zinc-blende InP in F-43m by MACE-MPA-0 (machine-learned potential) -> volume 26.7 Å³/atom [expt.: volume 25.27 Å³/atom (diffraction)]
tetragonal AgAl2AsSe2 in I-4m2 by r²SCAN+rVV10 -> volume 23.8 Å³/atom
rhombohedral Na2PbSnF6 in R3 by r2SCAN -> volume 15.8 Å³/atom
monoclinic ZnBe2MoN4 in Pc by r²SCAN+rVV10 -> volume 9.8 Å³/atom
tetragonal MgTiNi2Sb2 in P-4m2 by PBE -> volume 18.1 Å³/atom
tetragonal BaAgCuGeS4 in I-4 by r2SCAN -> volume 22.5 Å³/atom
B2 cobalt aluminide in Pm-3m, at 9 GPa by LDA -> volume 10.4 Å³/atom
GdFeO3-type barium zirconium sulfide by r²SCAN+rVV10 -> volume 24.9 Å³/atom
monoclinic K4FeCrO8 in P21/m by r²SCAN+U -> volume 16.4 Å³/atom
zinc-blende CdSe in F-43m by PET-OMAD-S (machine-learned potential) -> volume 28.1 Å³/atom [expt.: CdSe (P63mc): volume 28.05 Å³/atom (diffraction)]
tetragonal Sr3Fe2O5Cl2 in I4/mmm by PBE -> volume 16.0 Å³/atom [expt.: volume 15.40 Å³/atom (diffraction)]
orthorhombic ordered Sn0.25Si0.75 in Fmm2 by LDA -> volume 24.4 Å³/atom
LiMnSe2 in P-3m1 by r2SCAN -> volume 19.0 Å³/atom
tetragonal LiCeON in P4/nmm, no spin by r²SCAN+rVV10 -> volume 12.1 Å³/atom
tetragonal NaB2PO6 in P43 by r2SCAN -> volume 9.9 Å³/atom
B2 MgAg in Pm-3m by PBEsol -> volume 17.7 Å³/atom [expt.: volume 18.16 Å³/atom (diffraction)]